Simulation summary

crystal & symmetry & case & functional & remark & result & measured \\
\hline
Ti2GaN MAX phase & - & under uniaxial strain of +0.8% in the [1-100] direction & PBEsol+DMFT & - & electronic specific heat coefficient Cel/T 5.440 mJ/(mol K²) & - \\
Y4IrTe2S & P2/m & - & r²SCAN+rVV10 & - & ΔE_hull 37 meV atom⁻¹; cohesive energy of the solid 5.72 eV atom⁻¹; DOS(EF) 0.57 per eV per atom; bare Sommerfeld coefficient 10.72 mJ/(mol K²); ρ 6.66 g/cc; ΔHf (incl. SOC) -1.580 eV atom⁻¹ & - \\
Ni10SnP3 & P-3m1 & - & r2SCAN & - & ΔE_hull 0.0 meV atom⁻¹; cohesive energy of the solid 4.71 eV atom⁻¹; DOS(EF) 0.32 per eV per atom; bare Sommerfeld coefficient 10.6 mJ/(mol K²); ρ 8.33 g/cc; ΔHf (incl. SOC) -0.423 eV atom⁻¹ & - \\
Ba6Sb2PSe & P2_1/c & - & r²SCAN+rVV10 & - & ΔE_hull 75 meV atom⁻¹; cohesive energy of the solid 3.93 eV atom⁻¹; DOS(EF) 0.33 per eV per atom; bare Sommerfeld coefficient 7.9 mJ/(mol K²); ρ 4.62 g/cc; ΔHf (incl. SOC) -1.411 eV atom⁻¹ & - \\
ZnCoF4 & P21/c & - & r²SCAN+U & - & CV,m at 50 K 22.2 J/(mol K); CV,m at 100 K 62.4 J/(mol K); CV,m at 200 K 109.8 J/(mol K); CV,m at 298 K 128.4 J/(mol K); CV,m at 600 K 144.0 J/(mol K); CV,m at 1000 K 147.6 J/(mol K) & - \\
Nb6AlGa & Pm-3 & - & PBEsol+DMFT & - & electronic specific heat coefficient Cel/T 34.632 mJ/(mol K²) & - \\
MgIn4Sn & C2/c & - & r2SCAN & - & cohesive energy of the solid 2.44 eV atom⁻¹; DOS(EF) 0.42 per eV per atom; bare Sommerfeld coefficient 5.88 mJ/(mol K²); ρ 6.50 g/cc; ΔHf (incl. SOC) -0.010 eV atom⁻¹ & - \\
Cu2AgVTe4 & P-42m & - & PET-OMAD-S (machine-learned potential) & - & direction-averaged CLTE at 300 K 9.536 ppm/°C; Grüneisen constant γ at 300 K 0.491; heat capacity Cp at 300 K 191.20 J/(mol K); standard entropy at 298.15 K 325.76 J/(mol K) & - \\
WMoIrPt & Pmmm & - & PBEsol & - & lowest zone-center optical phonon frequency (negative if imaginary) 95.16 cm-1; direction-averaged CLTE at 300 K 6.483 ppm/°C; Grüneisen constant γ at 300 K 2.416; heat capacity Cp at 300 K 98.24 J/(mol K); standard entropy at 298.15 K 139.20 J/(mol K) & - \\
Ca3Ga8 & Immm & - & r2SCAN & - & ΔE_hull 4 meV atom⁻¹; cohesive energy of the solid 3.15 eV atom⁻¹; DOS(EF) 0.32 per eV per atom; bare Sommerfeld coefficient 8.2 mJ/(mol K²); ρ 4.81 g/cc & - \\
TiNbWAl(110) slab & P4mm & film 9.2 angstroms in thickness & PBEsol+DMFT & - & electronic specific heat coefficient Cel/T 7.564 mJ/(mol K²) & - \\
Tm3Sb & P42/n & - & r²SCAN+rVV10 & - & DOS(EF) 0.78 per eV per atom; bare Sommerfeld coefficient 7.32 mJ/(mol K²); ρ 9.41 g/cc; total magnetic moment μ_tot excluding 4f electrons 0.69 μB per formula unit; ΔHf (incl. SOC) -0.688 eV atom⁻¹ & - \\
V4C2AsP & P-6m2 & - & r2SCAN & - & ΔE_hull 6 meV atom⁻¹; cohesive energy of the solid 5.72 eV atom⁻¹; DOS(EF) 0.50 per eV per atom; bare Sommerfeld coefficient 9.52 mJ/(mol K²); ρ 6.08 g/cc & - \\
gallium monophosphide (GaP) & Cmc2_1 & - & PBEsol & - & direction-averaged CLTE at 300 K 4.411 ppm/°C; Grüneisen constant γ at 300 K 0.620; heat capacity Cp at 300 K 43.74 J/(mol K); standard entropy at 298.15 K 53.00 J/(mol K) & GaP (F-43m): Grüneisen parameter = 0.76 (high-temperature value, thermal expansion), heat capacity = 44.4 J/(mol K) (298 K), standard entropy = 12.4 cal/(mol K) (298 K); GaP (zincblende, F-43m): linear thermal expansion coefficient = 5.3 10⁻⁶/K (single crystal, 300 K, n-type, 1-8e16 cm-3) \\
Ag3TcBr2Cl6 & C2/m & - & r²SCAN+rVV10 & - & ΔE_hull 12 meV atom⁻¹; cohesive energy of the solid 2.99 eV atom⁻¹; DOS(EF) 0.39 per eV per atom; bare Sommerfeld coefficient 11.2 mJ/(mol K²); ρ 4.59 g/cc & - \\
TiNbCo & Cmcm & - & r2SCAN & - & ΔE_hull 104 meV atom⁻¹; cohesive energy of the solid 5.45 eV atom⁻¹; DOS(EF) 0.46 per eV per atom; bare Sommerfeld coefficient 3.24 mJ/(mol K²); ρ 7.26 g/cc & - \\
MoNbO4 & P-42_1m & - & PBEsol+DMFT & - & electronic specific heat coefficient Cel/T 13.716 mJ/(mol K²) & - \\
chromium antimony trisulfide (CrSbS3) & Pnma & - & r²SCAN+rVV10 & - & entropy of lattice vibrations at 50 K 14.0 J/(mol K); entropy of lattice vibrations at 100 K 42.5 J/(mol K); entropy of lattice vibrations at 200 K 99.0 J/(mol K); entropy of lattice vibrations at 298 K 141.5 J/(mol K); entropy of lattice vibrations at 600 K 223.5 J/(mol K); entropy of lattice vibrations at 1000 K 286.0 J/(mol K) & - \\
Hg3Te2S & Imm2 & - & r²SCAN+rVV10 & - & ΔE_hull 29 meV atom⁻¹; cohesive energy of the solid 1.88 eV atom⁻¹; DOS(EF) 0.006 per eV per atom; bare Sommerfeld coefficient 0.084 mJ/(mol K²); ρ 7.83 g/cc; ΔHf (incl. SOC) -0.174 eV atom⁻¹ & - \\
HoPdTl & P-62m & - & r2SCAN & 4f levels left out & ΔE_hull 0.0 meV atom⁻¹; DOS(EF) 0.75 per eV per atom; bare Sommerfeld coefficient 5.28 mJ/(mol K²); ρ 12.12 g/cc; ΔHf (incl. SOC) -0.755 eV atom⁻¹ & - \\
non-crystalline Sb34Se66 & - & - & r²SCAN+rVV10 & - & vibrational entropy (300 K) 5.40 k_B per atom; vibrational zero-point energy 21.9 meV atom⁻¹ & - \\
Sc4AuC2 & Cmcm & - & r2SCAN & - & ΔE_hull 72 meV atom⁻¹; cohesive energy of the solid 5.61 eV atom⁻¹; DOS(EF) 0.50 per eV per atom; bare Sommerfeld coefficient 8.26 mJ/(mol K²); ρ 5.72 g/cc; ΔHf (incl. SOC) -0.660 eV atom⁻¹ & - \\
CaYAgSe3 & P2_1/m & - & r2SCAN & - & CV,m at 50 K 60.0 J/(mol K); CV,m at 100 K 112.2 J/(mol K); CV,m at 200 K 138.6 J/(mol K); CV,m at 298 K 144.6 J/(mol K); CV,m at 600 K 148.2 J/(mol K); CV,m at 1000 K 149.4 J/(mol K) & - \\
Ba2Au4ZnGe3 & P-4m2 & - & r2SCAN & - & ΔE_hull 13 meV atom⁻¹; cohesive energy of the solid 3.63 eV atom⁻¹; DOS(EF) 0.39 per eV per atom; bare Sommerfeld coefficient 9.2 mJ/(mol K²); ρ 9.88 g/cc; ΔHf (incl. SOC) -0.559 eV atom⁻¹ & - \\
Sr2VN3 & C2/c & - & r2SCAN & - & CV,m at 50 K 25.8 J/(mol K); CV,m at 100 K 60.0 J/(mol K); CV,m at 200 K 97.8 J/(mol K); CV,m at 298 K 117.0 J/(mol K); CV,m at 600 K 138.6 J/(mol K); CV,m at 1000 K 145.2 J/(mol K) & - \\
Sr3Ag2Au & Cmmm & - & r2SCAN & - & ΔE_hull 61 meV atom⁻¹; cohesive energy of the solid 2.83 eV atom⁻¹; DOS(EF) 0.76 per eV per atom; bare Sommerfeld coefficient 10.80 mJ/(mol K²); ρ 6.49 g/cc; ΔHf (incl. SOC) -0.409 eV atom⁻¹ & - \\
Ba3Zn3(TeO6)(PO4)2 & P321 & - & r2SCAN & - & CV,m at 50 K 104 J/(mol K); CV,m at 100 K 214 J/(mol K); CV,m at 200 K 345 J/(mol K); CV,m at 298 K 421 J/(mol K); CV,m at 600 K 518 J/(mol K); CV,m at 1000 K 552 J/(mol K) & - \\
GaAl5Sb6 & Pmm2 & - & PBEsol & - & lowest zone-center optical phonon frequency (negative if imaginary) 45.08 cm-1; direction-averaged CLTE at 300 K 3.823 ppm/°C; Grüneisen constant γ at 300 K 0.471; heat capacity Cp at 300 K 275.8 J/(mol K); standard entropy at 298.15 K 414.8 J/(mol K) & - \\
Pd3Cu3Au2 & Pmmm & - & r2SCAN & - & ΔE_hull 28 meV atom⁻¹; cohesive energy of the solid 3.96 eV atom⁻¹; DOS(EF) 0.36 per eV per atom; bare Sommerfeld coefficient 6.80 mJ/(mol K²); ρ 13.06 g/cc; ΔHf (incl. SOC) -0.118 eV atom⁻¹ & - \\
scheelite-type BaMoO4 & I41/a & - & PBEsol & - & lowest zone-center optical phonon frequency (negative if imaginary) 74.22 cm-1; direction-averaged CLTE at 300 K 12.41 ppm/°C; Grüneisen constant γ at 300 K 1.193; heat capacity Cp at 300 K 118.20 J/(mol K); standard entropy at 298.15 K 151.02 J/(mol K) & linear thermal expansion coefficient = 8.53 10⁻⁶/K (powder, 298 to 1273 K, high-temperature X-ray diffraction), heat capacity = 114.7 J/(mol K) (298 K), standard entropy = 149 J/(mol K) (tetragonal) \\
Ba2CaSe3 & P-3m1 & - & r²SCAN+rVV10 & - & CV,m at 50 K 69.0 J/(mol K); CV,m at 100 K 118.8 J/(mol K); CV,m at 200 K 141.0 J/(mol K); CV,m at 298 K 145.8 J/(mol K); CV,m at 600 K 148.8 J/(mol K); CV,m at 1000 K 149.4 J/(mol K) & - \\
Hf3NbZn2 & P4/mmm & - & r2SCAN & - & ΔE_hull 50 meV atom⁻¹; cohesive energy of the solid 4.88 eV atom⁻¹; DOS(EF) 0.91 per eV per atom; bare Sommerfeld coefficient 12.96 mJ/(mol K²); ρ 11.29 g/cc; ΔHf (incl. SOC) -0.135 eV atom⁻¹ & - \\